{"formula": "NaBaNdGe3O9", "sg": "P2_12_12_1", "xc": "r2SCAN meta-GGA", "remark": "4f levels left out", "theoretical least direct gap [eV]": 4.30}
{"formula": "FeSbO2Cl", "sg": "P1", "xc": "HSE06 hybrid DFT", "theoretical least direct gap [eV]": 3.25, "theoretical band gap with spin-orbit coupling [eV]": 3.21}
{"formula": "HgIn2Se4", "sg": "I-4", "case": "lattice parameters and atomic positions from r2SCAN+rVV10", "xc": "B3LYP", "theoretical least direct gap [eV]": 1.69, "measured": "band gap 1.58 eV (experimental column of Table 2)"}
{"formula": "Cs2TlIrI6", "sg": "Fm-3m", "xc": "HSE06 hybrid DFT", "theoretical least direct gap [eV]": 2.27, "theoretical band gap with spin-orbit coupling [eV]": 1.86, "theoretical least direct gap with spin-orbit coupling [eV]": 1.89}
{"formula": "Na2CdThS4", "sg": "P2/m", "xc": "HSE06 hybrid DFT", "theoretical least direct gap [eV]": 3.04, "theoretical band gap with spin-orbit coupling [eV]": 2.92, "theoretical least direct gap with spin-orbit coupling [eV]": 3.04}
{"formula": "CsNa2Ba2H5Cl2", "sg": "I4/mmm", "xc": "HSE06 hybrid DFT", "theoretical least direct gap [eV]": 4.43}
{"formula": "BiMoO4F", "sg": "C2/m", "xc": "GW (G0W0@r2SCAN)", "theoretical least direct gap [eV]": 5.66, "quasiparticle weight at valence top": 0.77, "quasiparticle weight at conduction bottom": 0.79, "theoretical band gap with spin-orbit coupling [eV]": 5.30, "theoretical least direct gap with spin-orbit coupling [eV]": 5.42}
{"formula": "SrPb2Br6", "sg": "C2/m", "xc": "HSE06 hybrid DFT", "theoretical least direct gap [eV]": 4.04, "theoretical band gap with spin-orbit coupling [eV]": 3.32, "theoretical least direct gap with spin-orbit coupling [eV]": 3.45}